Compound	Symmetry	Case	Functional	Cell volume per atom [Å3/atom]	expt.
In (indium metal)	R-3m, no. 166	-	r2SCAN meta-GGA	33	In (I4/mmm): volume = 26.14 Å³/atom (diffraction)
AlB2N2P	P3m1	-0.75% biaxial strain in the (0001) plane	LAK	10	-
Al2YB2	I4/mmm, no. 139	-	r2SCAN meta-GGA	13	-
LuY2Na3S6	C2/m, no. 12	-	DFT-LDA	21	-
Ni4Ac3Si4	I4/mmm, no. 139	-	r²SCAN+rVV10	21	-
Hf2Cs2O5	C2/m, no. 12	-	r²SCAN+rVV10	20	-
NbV	Pm-3m, no. 221	-	MACE-MPA-0 (machine-learned potential)	16	-
Mg3Li9Ge4	Pmm2, no. 25	-	DFT (PBE)	18	-
Sr2CrN3	P-1	-	PET-OMat-S (machine-learned potential)	16	volume = 15.60 Å³/atom (173 K, diffraction)
ThSb2	P4/nmm	-	r2SCAN meta-GGA	30	volume = 28.97 Å³/atom (diffraction)
Al2InP3	I-4m2, no. 119	-	GFN1-xTB (tight binding)	23	-
CsCl-type CaPd	Pm-3m, no. 221	-	SevenNet-0 (machine-learned potential)	22	-
Mn2FeReO6	P21/c	-	r²SCAN+U	11	-
zinc blende beryllium monosulfide	F-43m, no. 216	P = 6 GPa	PBE+D4	13	-
Sc2Pt2In	P4/mbm	-	DFT (PBE)	19	-
olivine-type calcium thiosilicate	-	-	HSE06 hybrid DFT	25	-
B19 IrW	Pmma, no. 51	ε_biax = -0.75% in the (001) plane	PET-OMat-S (machine-learned potential)	15	unstrained IrW (Pmma): volume = 14.78 Å³/atom (diffraction)
LiBH4	Cc	-	r²SCAN+rVV10	8	-
1T-niobium(IV) telluride	-	-	r²SCAN+rVV10	27	NbTe2 (C2/m): volume = 26.20 Å³/atom (diffraction)
AlBaGeH	P3m1, no. 156	+0.8% strain applied along the [0001] axis	SevenNet-0 (machine-learned potential)	22	unstrained AlBaGeH (P3m1): volume = 21.32 Å³/atom (300 K, diffraction)
Mn2Cs3F9	C2, no. 5	-	r²SCAN+U+rVV10	18	-
Nb2TaCN2	P3m1	-	PET-MAD-S 1.6 (machine-learned potential)	11	-
Cu (copper)	-	-	r2SCAN meta-GGA	11	volume = 11.81 Å³/atom (diffraction)
K4I3Cl	Pm-3m, no. 221	-	PET-OMAD-S (machine-learned potential)	40	-
Zn2CuRh	I4/mmm, no. 139	-	r2SCAN meta-GGA	13	-
Al15Cu8Li6	P-3m1, no. 164	-	r2SCAN meta-GGA	14	-
Mn3SeS2	I4/mmm	-	r²SCAN+rVV10	18	-
B2O3 (diboron trioxide)	P6_3/m, no. 176	-	r²SCAN+rVV10	11	B2O3 (P3121): volume = 9.05 Å³/atom (diffraction)
CuLuS2	P3m1, no. 156	-	DFT (PBEsol)	19	CuLuS2 (Pnma): volume = 20.06 Å³/atom (diffraction)
GeSi3O8	Pmmm, no. 47	-	DFT-LDA	8	-
B3As2Sb	P3m1	-	r2SCAN meta-GGA	15	-
RhLi2	P-3m1, no. 164	-	DFT (PBE)	14	-